Computed values

Compound, Symmetry, Case, Theory, Remark, Result, experiment
Hf2ZrC3, P-3m1, "(10-10) surface, 5.7 Å film", r2SCAN+rVV10, -, "near-Fermi-level density of states (DOS, window half-width ≈ 0.2 eV) 0.647 states/eV per atom", -
TiPdSi, F-43m, -, GGA-PBEsol, -, lowest optical phonon frequency at Γ (imaginary shown as negative) 265.4 1/cm; lattice thermal conductivity (κ_xx + κ_yy + κ_zz)/3 at 300 K 31.91 W/m-K; average lattice thermal conductivity of the isotopically pure crystal at 300 K 34.65 W/m-K, -
LiB₄F₁₃, P1, -, evGW0 from PBE, -, smallest direct gap from eigenvalue self-consistent GW0 15.06 eV, -
CsCrTe₂, P6₃/mmc, -, r²SCAN, -, calculated minimum direct energy gap 1.20 eV, -
K₂Ga₂Sb₂O₇, P3̄m1, -, the Bethe-Salpeter equation (on r2SCAN's bands), -, total oscillator strength per unit volume of the lowest-energy bright exciton 4.31 per nm³; exciton singlet–triplet splitting 646.4 meV; lowest bright exciton oscillator strength for optimally polarised light 6.5 per nm³; BSE binding energy of the lowest singlet exciton 1.044 eV; energy offset ΔE of the lowest optically bright exciton from the lowest singlet state 0.000 meV, -
NaNCO, R3m, under biaxial strain of -1.2% in the (0001) plane, LDA, -, calculated min. direct gap 4.499 eV, -
Rh3S8, R-3, -, r²SCAN, -, crystallographic density D_x 5.11 g/cm^3; E_compound − E_competing phases -27 meV atom⁻¹; cohesive energy per atom 4.12 eV per atom; D(E_F) 0.41 per eV per atom, -
anatase TiO₂, -, under biaxial strain of +2% in the (001) plane, GGA-PBEsol, without LO-TO splitting, ω_max(Γ) 574 1/cm, "unstrained TiO2 (anatase, I41/amd): highest zone-centre phonon 639 cm⁻¹ (powder, Raman)"
Li₉Cr₂F₁₅, P1̄, -, r2SCAN+U, -, formation energy per atom -3.14 eV per atom, -
TiTa₃Mo₄, Cmm2, under biaxial strain of +0.5% in the (010) plane, GGA-PBEsol, -, calculated band-gap energy 0.00 eV, -
LiYTe2, I41/amd, -, r²SCAN, -, bulk elastic modulus 38 GPa, -
HfZr₂B₆, R3̄m, -, PET-OMAD-S (machine-learned potential), -, shear modulus (VRH average) 205.4 GPa; VRH Young's modulus 473.3 GPa; highest Gamma-point phonon wavenumber of the calculated cell 749.4 1/cm; ΔH_mix relative to HfB₂ (P6/mmm) and ZrB₂ (P6/mmm) -0.366 meV atom⁻¹; Poisson's ratio (Hill) 0.152; aggregate compressional wave velocity V_P 7.970 km s⁻¹, -
Ti₅Be₂B₄, Immm, -, r²SCAN, -, formation energy per atom -0.43 eV per atom, -
AuSn₂P₂, R3̄m, -, r²SCAN, -, energy span of the middle 80% of the occupied gold d-projected density of states 2.06 eV, -
NiCuAl₂, P4/mmm, at the lattice parameters of PtCuAl₂, GGA-PBEsol, -, "near-Fermi-level density of states (DOS, window half-width ≈ 0.2 eV) 0.252 states/eV per atom; Fermi velocity averaged over the Fermi surface 9.089 10⁵ m/s; largest on-site spin moment 0.000 μB; polarization-averaged intraband plasma energy 6.799 eV; ab-plane unscreened plasma frequency 6.567 eV; free-carrier plasma energy in the c direction 7.241 eV", -
ordered Ge₀.₅Si₀.₅O₂, Cmmm, +2% uniaxial deformation along [100], GGA-PBE, -, ε(0) 14.5, -
wurtzite SiC, -, external pressure of 3 GPa, GFN1-xTB (tight binding), -, cell volume per atom 11.2 Å^3/atom, SiC (P63mc) at ambient pressure: volume 10.34 Å³/atom (diffraction)
NiCr₂SiO₆, P1̄, -, GGA-PBEsol, -, crystallographic density D_x 4.88 g/cm^3, -
HgSnSe₃, P3m1, "two-dimensional structure, number of layers: 1", PBE+D3(BJ), -, cleavage energy 0.41 J/m2, -
ordered Cs₀.₅Na₀.₅FeS₂, P2₁, -, r²SCAN, -, crystallographic density D_x 3.24 g/cm^3; E_compound − E_competing phases 52 meV atom⁻¹; cohesive energy per atom 3.81 eV per atom, -
Rb₂HgO₂, I4/mmm, at the lattice parameters of Cs₂HgO₂, PBE0@PBE, -, calculated band-gap energy 4.23 eV, -
CsTi₃Bi₅, P6/mmm, "(0001) slab, terminated at a different atomic plane", GGA-PBE, -, surface energy γ 0.20 J/m2, -
Ni₅Zr₃Te₆, P31m, -, r2SCAN+rVV10, -, formation energy per atom -0.67 eV per atom, -
RuCu₂Al, Fm3̄m, -, MACE-MPA-0 (machine-learned potential), without LO-TO splitting, ω_max(Γ) 268 1/cm, -